hybrid DFT (HSE06) run on CdTiO3 (Pnma) finished: V/N = 11 A^3/atom [measured: CdTiO3 (Pna21): volume 11.03 Å³/atom (diffraction)]
PET-MAD-S 1.6 (machine-learned potential) run on CaAu2InS4 (I-42m, no. 121) finished: V/N = 22 A^3/atom
DFT (r2SCAN) run on TiAg5Hg (Pmma, no. 51) finished: V/N = 18 A^3/atom
r2SCAN+rVV10 run on SnSbTe (P-3m1, no. 164) finished: V/N = 31 A^3/atom